Calculated properties

Formula & Space group & System & Method & Remark & Result & experimental value \\
\hline
ordered MoNI$_{0.5}$Cl$_{2.5}$ & P-1 & - & HSE06 & - & computed direct gap E$_g$^dir 1.73 eV & - \\
LiThSi & I4/mmm & - & r2SCAN & - & maximum local magnetic moment 0.08 μB; saturation magnetisation μ_0M_s 0.07 T; absolute spin polarisation at the Fermi level 39 %; energy by which FM order is favored over the best competing order 19.5 meV per magnetic atom & - \\
ordered Bi$_3$SbSe$_{5.5}$S$_{0.5}$ & - & atomically thin sheet & r2SCAN & doubtful: it includes the strain energy of another functional's geometry & mixing energy relative to isostructural Bi$_3$SbSe$_6$ and Bi$_3$SbS$_6$ sheets 1.682 meV/atom & - \\
LaRh$_5$Pd$_2$In$_9$ & Amm2 & - & a learned potential, quasi-harmonic to first order, on a structure that the potential relaxed and DFT didn't & - & direction-averaged linear CTE at room temperature (MLIP) 12.1 ppm/°C; average linear CTE (300–1000 K, MLIP) 12.4 ppm/°C; Grüneisen parameter γ at room temperature (MLIP) 1.87; thermal pressure coefficient at room temperature from a machine-learning potential 3.99 MPa/K; lattice thermal expansion coefficient (1/a)(da/dT) at room temperature with an ML potential 12.5 ppm/°C; b-axis CTE at room temperature (ML potential) 12.6 ppm/°C & - \\
AgScS2 & P3m1 & - & r2SCAN & - & calculated density 4.21 g/cm3; signed distance to the hull of all other phases (positive above) 23 meV/atom; cohesion energy 4.61 eV/atom & - \\
strontium thiocyanate & C2/c & - & r2SCAN & - & atomic volume 19.2 Å³/atom & volume 19.12 Å³/atom (diffraction) \\
ordered Cs$_{0.5}$Rb$_{1.5}$PdC$_2$ & Cm & - & PBEsol & - & polycrystalline transverse sound velocity 1.862 km/s; Θ$_D$ (elastic) 208.2 K & - \\
ordered LiFeTe$_{0.5}$Se$_{1.5}$ & C2 & - & r2SCAN & - & E$_f$ -0.71 eV/atom & - \\
Y2AsO4(N3) & P-1 & - & r²SCAN+rVV10 & without LO-TO splitting & top zone-centre optical mode 2225 cm⁻¹ & - \\
calcium perchlorate & Fddd & compare: mixture & RPBE & - & V$_0$ (RPBE) 17.49 Å³/atom; RPBE formation energy -0.345 eV/atom & Ca(ClO4)2 (Pbca): formation enthalpy -176.09 kcal/mol (298 K); Ca(ClO4)2 (Pbca): volume 13.46 Å³/atom (295 K, diffraction) \\
LuCoSi$_2$ & Cmcm & - & r2SCAN & - & calculated density 8.03 g/cm3; signed distance to the hull of all other phases (positive above) 58 meV/atom; cohesion energy 5.26 eV/atom; D(E$_F$) 0.29 per eV per atom & - \\
Te$_4$S & P3$_2$21 & - & r2SCAN & - & conduction-band effective mass 0.30 m₀ & - \\
praseodymium stannate pyrochlore & - & - & r2SCAN & - & atomic volume 13.8 Å³/atom & - \\
LuHfO3F & P-1 & - & HSE06 & - & computed energy band gap 6.25 eV & - \\
NaTaF6 & I4/m & - & r²SCAN0 & - & E$_f$ -3.56 eV/atom & - \\
Li$_2$BaCl$_4$ & I-42m & compare: mixture & PBEsol against the same mixture & - & PBEsol energy relative to the mixture of competing phases 145 meV/atom & - \\
VW$_3$ & Fm-3m & - & PET-OMAD-S (machine-learned potential) & - & polycrystalline transverse sound velocity 2.447 km/s; Θ$_D$ (elastic) 331.1 K & - \\
ordered PtGe$_{0.5}$Si$_{0.5}$ & Pmma & (100) surface plane, 4.9-Å-thick slab & r2SCAN & - & work function φ 4.95 eV & - \\
B2 ScAg & Pm-3m & at a pressure of 10 GPa & PBEsol & - & atomic volume 17.7 Å³/atom & ScAg (Pm-3m) at ambient pressure: volume 19.86 Å³/atom (diffraction) \\
La$_2$SbTe & P4/mmm & - & r²SCAN+rVV10 & - & calculated density 6.40 g/cm3; signed distance to the hull of all other phases (positive above) 0 meV/atom; cohesion energy 5.16 eV/atom; D(E$_F$) 0.41 per eV per atom & - \\
Ba$_8$Pt$_3$As & P-3m1 & - & r2SCAN & - & calculated density 5.06 g/cm3; signed distance to the hull of all other phases (positive above) 51 meV/atom; cohesion energy 3.80 eV/atom; D(E$_F$) 0.68 per eV per atom & - \\
tin tungstate & Pc & - & r2SCAN & - & E$_f$ -1.98 eV/atom & SnWO4 (phase not stated): formation enthalpy -1163 kJ/mol (298 K) \\
Ag$_2$TcF$_6$ & P4$_2$/mnm & - & r2SCAN & the magnetic order is undecided & magnetic moment per atom 0.33 μB per atom & - \\
BaIn$_8$ & P4/mmm & - & r2SCAN & - & energy width of the hyperbolic regime 0.00 eV; chroma √(a*² + b*²) 2; L* value 90; red–green coordinate a* 1; CIELAB yellow-blue coordinate b* 0.00; smallest principal value of ħω_p 3.99 eV & - \\